Simulation summary

Sr7Zr(BO3)6 (R-3), V_Zr, in the growth limit that most favours this defect | r2SCAN with HSE06 band edges | defect formation energy at the valence band maximum (q = +1): 5.84 eV | defect formation energy at the valence band maximum (q = -2): 9.13 eV | defect formation energy at the valence band maximum (q = -3): 9.99 eV | defect formation energy at the valence band maximum (q = -4): 12.96 eV
Ce4CmO10 (I4/mmm) | r²SCAN | energy above the convex hull: 3 meV/atom | E_coh: 6.78 eV atom⁻¹ | ρ_calc: 8.03 g/cm³ | net magnetisation: 0.00 μB per formula unit | E_form (SOC): -3.591 eV atom⁻¹
Cu3BiSe4 (Pmn21), Zn substituting for Cu (site 1 of 2), 1 in 12 | LDA | mean density of states in a window of roughly ±0.4 eV centred on E_F: 0.598 states/eV per atom
NaAgCo2O4 (P-3m1) | r2SCAN+U | computed smallest valence-to-conduction band separation at the same k-point: 2.57 eV
YCo(CN)6 (P63/mmc) | r²SCAN | compression modulus: 56 GPa
La2PtAl3 (P63/mmc) | r²SCAN | interband ε_2 at 0.5 eV: 57 | interband ε_2 at 0.75 eV: 49 | interband ε_2 at 1 eV: 34 | interband ε_2 at 1.25 eV: 30 | interband ε_2 at 1.5 eV: 23 | interband ε_2 at 2 eV: 25
RuIr2Ga4 (I4/mmm) | r²SCAN | free-carrier plasma energy without interband screening: 4.15 eV | smallest principal value of unscreened ħω_p: 3.95 eV | position of the lowest plasmon resonance: 20.46 eV | solar absorptance of an opaque sample: 41 % | visible light transmission (VLT) through a 10 nm film: 17 % | spectral width of the hyperbolic regime: 0.00 eV
anatase-type ZrO2 (I41/amd), (101) slab | r²SCAN | surface ionization potential (IP): 7.45 eV
Ta2PtSe4S2 (C2/m) | r2SCAN+rVV10 | geometric thickness of one layer (without vdW radii): 3.87 angstrom | bulk interlayer spacing: 6.18 angstrom | shortest interlayer contact distance d_min: 3.51 angstrom
orthorhombic ZnSiN2, Cr_Zn, in the growth limit that most favours this defect | r2SCAN with HSE06 band edges (remark: further charges may be stable) | formation energy with the Fermi level at midgap: 1.27 eV
SrRh2Sb2 (P4/nmm) | r2SCAN+rVV10 | ρ_calc: 8.17 g/cm³ | energy relative to competing phases: -16 meV/atom | E_coh: 4.62 eV atom⁻¹ | density of states at the Fermi level: 0.49 per eV per atom
Bi4O7 (P-1) | r²SCAN | ω_max: 651 cm-1 | mean phonon frequency: 264 cm-1 | Debye temperature Θ_D based on the mean phonon frequency ⟨ω⟩: 506 K | largest phonon DOS gap: 0 cm-1 | zero-point energy: 49.1 meV/atom | c_v at 298 K: 0.245 J/g·K
Ag5TlSe (P4/nmm) | r²SCAN | resistivity ρ at 300 K: 14.9 uOhm cm
ordered MgTe0.5Se0.5 (P-4m2) | HSE | computed smallest valence-to-conduction band separation at the same k-point: 2.82 eV
BiFeO3 (C2/c) | HSE | computed band-gap energy: 3.36 eV
Cs3Pd6Se8 (Amm2) | r²SCAN | modulus of rigidity (G): 7 GPa | Young's modulus (Y): 17 GPa
YIn5AlN7 (R3m) | evGW0@r2SCAN | computed band-gap energy: 1.33 eV
ZnTeO3 (Pbca) | r²SCAN | max. polar LO freq.: 783 cm-1
KMnF3 (I4/mcm), +3% uniaxial strain along [001], other dimensions held | GGA-PBEsol (remark: not the ground state) | largest local spin magnetic moment μ_spin: 4.567 μB | MCA energy (positive for easy-axis anisotropy): -0.002 meV/atom | uniaxial magnetocrystalline anisotropy constant K_u (positive for easy axis): -0.027 MJ/m³ | orbital magnetic moment of the most magnetic element: 0.000 μB | strain energy per atom: 3.775 meV/atom | tension-positive uniaxial stress: 3.234 GPa [expt.: KMnF3 (Pnma): ordered moment 4.8 μB (for Mn, give or take 0.2, at 10 K, by neutron diffraction, on a powder)]
MgRu5Ga6 (Immm) | r²SCAN | electric field gradient V_zz at Mg: 1.24 ×10²¹ V/m² | Mg quadrupolar asymmetry parameter η_Q: 0.72 | size of the Mg NMR quadrupolar coupling C_Q: 5.96 MHz | highest Mg NQR frequency: 1.65 MHz
SrZrNi10 (Pmmm) | r²SCAN | average Bader charge of Sr: 1.29 e | average Bader charge of Zr: 1.78 e | average Bader charge of Ni: -0.31 e
PtAsBr (P42/mmc) | r2SCAN+rVV10 | C_abs/V of a small sphere in water (400–700 nm): 18 μm²/μm³ | C_abs/V of a small sphere in water (700–1350 nm): 2.2 μm²/μm³
tetragonal AgInSe2, Se_In | HSE | charge-state transition level (+1/0) referenced to the VBM: 0.42 eV | charge-state transition level (+1/0) under the CBM: 0.52 eV | charge-state transition level (0/-1) referenced to the VBM: 0.70 eV | charge-state transition level (0/-1) under the CBM: 0.23 eV
CuBSeS (I212121) | r²SCAN | minimum B–S interatomic distance: 1.95 angstrom | minimum B–Se interatomic distance: 2.09 angstrom | minimum Cu–S interatomic distance: 2.29 angstrom